First-principles data

DFT (r2SCAN) run on B2 LuIr (Pm-3m) finished: volume = 18.6 Å^3/atom [experiment: volume 18.46 Å³/atom (diffraction)]
DFT (PBEsol) run on Pr2Zr2O5S2 (I4/mmm, tetragonal) finished: volume = 17.0 Å^3/atom